Simulation summary

hexagonal BaBeGe (space group P63/mmc, hexagonal); r2SCAN; formation energy from the elements: -0.4 eV atom⁻¹
orthorhombic CoCu5 (space group Cmmm, orthorhombic); EAM (force field); min. optical phonon freq. at Γ (imag. as negative): 149.5 cm^-1
tetragonal SiTe2 (space group I-42d, tetragonal), 300 K; r2SCAN+rVV10; cubic anharmonic force as a percentage of the harmonic force at classical thermal displacements: 17; percent 4-phonon contribution to τ⁻¹ of heat-carrying phonons: 9; 100 × κC/(κP + κC): 2
rhombohedral Rh5Pd2(0001) slab (space group R-3m, rhombohedral); PBEsol; workfunction: 5.2 eV
rhombohedral CuAg7 (space group R-3m, rhombohedral); r2SCAN; Cu 3d PDOS at EF (states/eV/Cu atom): 0.087; Ag 4d PDOS at EF (states/eV/Ag atom): 0.038
monoclinic IrPtBi6 (space group C2/m, monoclinic); r2SCAN+rVV10; DOS at the Fermi level (SOC included): 0.58 per eV per atom
FeVO4 (space group I-4); r2SCAN+U; highest spin moment in any atom-centred sphere: 3.78 μ_B [experiment: FeVO4 (P-1): ordered moment = 4.51 μB (for Fe, the largest of three sites, along the ellipse's major axis, at 2 K, by neutron diffraction)]
tetragonal NaAcS2 (space group I41/amd, tetragonal); r2SCAN+rVV10; F_vib including zero-point energy at 50 K: 27 meV atom⁻¹; F_vib including zero-point energy at 100 K: 23 meV atom⁻¹; F_vib including zero-point energy at 200 K: 1 meV atom⁻¹; F_vib including zero-point energy at 298 K: -32 meV atom⁻¹; F_vib including zero-point energy at 600 K: -176 meV atom⁻¹; F_vib including zero-point energy at 1000 K: -426 meV atom⁻¹
tetragonal AgCu2PSe4 (space group I-42m, tetragonal); WC (remark: doubtful: the gap is so narrow that the bands may be crossed or inverted); calculated direct gap Eg,dir: 0.039 eV
monoclinic RbTaOI4 (space group C2, monoclinic); rSCAN; calculated band-gap energy: 1.2 eV
Cu2ZnSnS4 (space group Pmn21), at 300 K; r2SCAN; a-axis κph within one 100 nm crystallite: 4.0 W/(m·K); lattice thermal conductivity along the b axis within a single 100 nm grain: 3.1 W/(m·K); lattice thermal conductivity κL of an individual 100 nm crystallite along the c axis: 3.8 W/(m·K)
monoclinic Au3SnP7 (space group P21/m, monoclinic), selenium atom occupying a phosphorus lattice site (Se_P), crystallographic site 4f, (x, y, z) = (0.28, 0.09, 0.2); DD-RSH-CAM; trap level Et − Ev (1+/0): 0.38 eV; trap depth Ec − Et (1+/0): 0.01 eV
a-W25O75, fluorine atom occupying an oxygen site (F_O), site-to-site average; HSE06 (remark: this method failed its lab check; a learned potential made the glass; the carrier often lies away from the defect); trap level Et − Ev (0/1-): 3.37 eV; trap depth Ec − Et (0/1-): 0.39 eV; trap level Et − Ev (1+/1-): 3.41 eV; trap depth Ec − Et (1+/1-): 0.35 eV
BaMn2P2 (space group I4/mmm); r2SCAN (remark: without LO-TO splitting); highest phonon wavenumber at q = 0 (without LO–TO splitting): 310 cm^-1
triclinic SbAs3Se6 (space group P-1, triclinic); an optimally tuned hybrid (PBE-based); tuned short-range exact-exchange admixture: 24.9 %; second central moment of the Wannier function used in the tuning procedure: 2.96 Å²
orthorhombic In2TiO5 (space group Cmcm, orthorhombic); r2SCAN; Fröhlich coupling constant α for electrons: 2.61; polaron binding energy for electrons: 187 meV; electron polaron effective mass: 1.9 m_0; hole Fröhlich parameter αh: 3.65; polaron binding energy Ep (holes): 269 meV; m* (hole polaron): 7.4 m_0
NbW2MoB4 (space group Amm2); r2SCAN; cell volume per atom: 11 Å³ per atom
RbLi2ScAs2 (space group P-3m1), on the lattice of RbLi2ScSb2; HSE03; calculated band-gap energy: 1.2 eV
cubic SrLaAuZn (space group F-43m, cubic); r2SCAN; ε2 at 0.5 eV excluding the intraband (Drude) term: 48; ε2 at 0.75 eV excluding the intraband (Drude) term: 40; ε2 at 1 eV excluding the intraband (Drude) term: 25; ε2 at 1.25 eV excluding the intraband (Drude) term: 16; ε2 at 1.5 eV excluding the intraband (Drude) term: 14; ε2 at 2 eV excluding the intraband (Drude) term: 16
orthorhombic Sr4(CN2)N2 (space group Pnma, orthorhombic); r2SCAN; static relative permittivity: 19
orthorhombic ScNi6Cu6 (space group Immm, orthorhombic); r2SCAN; plasma frequency ωp: 4.07 eV; square root of the mean-square Fermi velocity: 3.60 ×10⁵ m/s; resistivity–mean free path product (ρλ): 11.2 ×10⁻¹⁶ Ω m²; minimum plasma frequency: 3.45 eV; largest principal value of ωp: 4.48 eV; resistivity scaling figure of merit ρλ for the best axis: 9.15 ×10⁻¹⁶ Ω m²
rhombohedral Ba4Ta2WO12 (space group R3m, rhombohedral); r2SCAN; highest phonon frequency ω_max: 885 cm^-1; maximum ωLO(Γ): 885 cm^-1; mean vibrational frequency: 313 cm^-1; Debye temperature ΘD based on the mean phonon frequency ⟨ω⟩: 601 K; widest gap in the phonon density of states: 36 cm^-1; ZPE: 58.2 meV atom⁻¹
monoclinic Mn(HSO4)2·H2O (space group P21/c, monoclinic); r2SCAN+U+rVV10; elastic constant C44: 27.1 GPa; elastic constant C55: 26.5 GPa; elastic constant C66: 25.1 GPa; elastic constant C15: -11.1 GPa; elastic constant C25: 7.9 GPa; elastic constant C35: -2.3 GPa
orthorhombic Mg5In4Ga2 (space group Pbam, orthorhombic); r2SCAN; In–Ga nearest-neighbor distance: 2.75 Å; Mg–Ga nearest-neighbor distance: 2.83 Å; Mg–In nearest-neighbor distance: 3.08 Å
cubic Y3Co6Al2 (space group Im-3m, cubic); r2SCAN; net spin moment: 0.6 μB per atom
orthorhombic MgHf5Zn6 (space group Immm, orthorhombic); r2SCAN; ρ × λ (worst axis): 36.0 ×10⁻¹⁶ Ω m²
tetragonal Ba2Mn3Bi2O2 (space group I4/mmm, tetragonal); r2SCAN; elastic constant C11: 97.7 GPa; elastic constant C12: 47.3 GPa; elastic constant C13: 32.1 GPa; elastic constant C33: 68.2 GPa; elastic constant C44: 36.9 GPa; elastic constant C66: 47.7 GPa
monoclinic TlAgFe2Br8 (space group C2/m, monoclinic); r2SCAN+U+rVV10; Fe–Br nearest-neighbor distance: 2.34 Å; Ag–Br nearest-neighbor distance: 2.76 Å; Tl–Br nearest-neighbor distance: 3.31 Å
Gd2CoAl4Ge2 (space group I4/mmm), (101) surface, 8.0 Å film; HSE12s (remark: doubtful: it includes the strain energy of another functional's geometry); E_surf: 1.3 J m⁻²
tetragonal CuNi3O4 (space group I4/mmm, tetragonal); HSE06; calculated band-gap energy: 2.3 eV
cubic CuInCr4Te8 (space group F-43m, cubic); r2SCAN+rVV10; centroid of the occupied Cr 3d PDOS (EF = 0): -2.46 eV; occupation n_5s per Te atom: 1.8; centroid of the occupied Te 5s PDOS (EF = 0): -11.49 eV; occupation n_5p per Te atom: 4.5; centroid of the occupied Te 5p PDOS (EF = 0): -3.10 eV
monoclinic MnP2O7 (space group P21, monoclinic), 600 K; r2SCAN+U; lattice thermal conductivity: 2.6 W/(m·K); isotope-pure lattice thermal conductivity (LTC): 2.6 W/(m·K); lattice thermal conductivity at a grain size of 100 nm: 2.3 W/(m·K); lattice thermal diffusivity αL: 0.88 mm²/s; volumetric specific heat at constant volume: 2.95 MJ/(m³ K); heat-capacity-weighted anharmonic phonon linewidth as a percentage of frequency: 3.0